With r²SCAN, we obtain for the Er-Pt-Bi compound Er₅Pt₂Bi (space group I4/mcm, No. 140) a formation energy from the elements of -1.1 eV atom⁻¹. With HSE06, we obtain for the Nb-Rh compound NbRh₃ (space group Pm3̄m, No. 221) (-1.5% biaxial strain parallel to (110)) an average volume per atom of 14 Å^3/atom. Experimentally, unstrained NbRh3 (Pm-3m) has a volume of 14.43 Å³/atom (diffraction). Calculations on ordered Mo₀.₅W₀.₅O₃ (space group P1, No. 1) with N12 (remark: doubtful) yield a K0 of 136 GPa. Calculations on titanium niobium silicide (Ti₂Nb₃Si₄) (space group P2₁/c, No. 14) with r²SCAN yield a K0 of 175 GPa. Calculations on YMg₃Hf₁₂C₄N₁₂ (space group Im3̄m, No. 229) with r2SCAN, from the optical spectrum yield an intraband plasma frequency of 4.87 eV. Calculations on V_{Sb} in orthorhombic Sb₂O₃ (space group Pccn, No. 56) (at the defect's most favorable μ limit) with r2SCAN with HSE06 band edges yield a formation energy for EF in the middle of the band gap of 1.42 eV. With r²SCAN, we obtain for the Fe-Rh-Al compound FeRh₄Al₅ (space group P4/mmm, No. 123) a K0 of 190 GPa. With r²SCAN, we obtain for scandium palladium germanide (ScPd₂Ge) (space group Cmcm, No. 63) an absolute value of eQV_zz/h at the palladium nucleus of 96.7 MHz, a highest NQR transition frequency for Pd of 27.5 MHz, a zz component of the Ge electric-field-gradient tensor in its principal axis system of 4.09 ×10²¹ V/m², a quadrupole asymmetry parameter for germanium of 0.56, an absolute value of eQV_zz/h at the germanium nucleus of 19.4 MHz and a highest NQR transition frequency for Ge of 3.15 MHz. With r²SCAN, we obtain for the Nb-Pd-Ga compound Nb₂PdGa₃ (space group P6₃/mmc, No. 194) (remark: metallic, and in good metals electrons carry most of the heat) a Pugh ratio (K/G) of 1.94, a longitudinal elastic wave velocity (vl) of 5.72 km/s, a shear sound velocity of 3.16 km/s, a mean sound velocity vm of 3.52 km/s, a ΘD of 421 K and a κ_min of 1.1 W/m-K. Calculations on 27R-SiC (ε = +2% along [0001], all other strain components zero) with r²SCAN yield a lowest Γ-point phonon frequency excluding acoustic modes (imaginary reported as negative) of 102.2 cm-1, a mean high-frequency relative permittivity of 6.681, a directionally averaged long-wavelength refractive index of 2.585 and a birefringence (ne − no) of 0.076. Experiment gives unstrained SiC (3C, F-43m) an electronic permittivity of 6.52. Experiment gives unstrained SiC (4H, P63mc) a refractive index of 2.698 (at 498 nm). Experiment gives unstrained SiC (6-layer polytype, P63mc) a size of the birefringence of 0.043 (at 589 nm, Thibault's sodium-light value). With PBEsol, we obtain for the V-Cr-Ni compound VCrNi₈ (space group P4/m, No. 83) (+1.2% biaxial strain parallel to (001)) a N(E) within ~0.2 eV of EF of 1.303 states/eV per atom, a strain-induced change in total energy of 2.515 meV/atom and a half-trace of the in-plane stress tensor (compression negative) of 3.154 GPa. Calculations on C₁₂H₁₀N₂S₂Sn (space group P1̄, No. 2) with r2SCAN+rVV10 yield a Bader volume averaged over N sites of 16.4 Å3, a Bader volume averaged over H sites of 6.6 Å3, a Bader volume averaged over Sn sites of 16.7 Å3, a Bader volume averaged over C sites of 12.0 Å3 and a Bader volume averaged over S sites of 22.5 Å3. With HSE06, we obtain for the Ba-Au-Bi compound Ba₂AuBi₂ (space group C2/m, No. 12) a calculated band gap including spin-orbit coupling of 0.00 eV. With r2SCAN+rVV10 with HSE06 band edges, we obtain for trigonal BiPO₄ (0001) covered by hexagonal Hf₂S (101̄0) (remark: this method failed a lab check: a barrier's change between two metals on one substrate) a p-SBH of 3.82 eV. With r2SCAN+rVV10, we obtain for C₁₂H₁₂N₂Te₂ (space group P1̄, No. 2) an occupation n_2p per C atom of 2.8, a centre of gravity of the occupied C 2p states with respect to the top of the valence band of -5.74 eV, an occupation n_1s per H atom of 0.7, a centre of gravity of the occupied H 1s states with respect to the top of the valence band of -6.40 eV, an occupation n_2p per N atom of 3.4 and a centre of gravity of the occupied N 2p states with respect to the top of the valence band of -4.62 eV. Calculations on BiSeI (space group P63mc) with PET-OMat-S+D3(BJ) (machine-learned potential) yield an average volume per atom of 34 Å^3/atom. Experiment gives BiSeI (Pnma) a volume of 32.34 Å³/atom (293 K, diffraction).